ZnGeN2 (space group P-6m2) was studied in rev-vdW-DF2, where its volume equals 13.1 Å³/atom. Experiment gives ZnGeN2 (Pna21) a volume of 11.40 Å³/atom (diffraction). Within r2SCAN, CuY2LiGe2 (space group P-6m2) is found to have a shear modulus of 61.7 GPa and a Young's modulus of 147 GPa. Within r2SCAN, VBiPb2O6 (space group Cmc21) is found to have a density of 7.77 g/cm³, an energy above competing phases of 7 meV/atom and a cohesive energy of 4.76 eV/atom. ordered Ge0.75Si0.25 (space group P-4m2) was studied in revPBE, where its formation energy equals 0.02 eV/atom.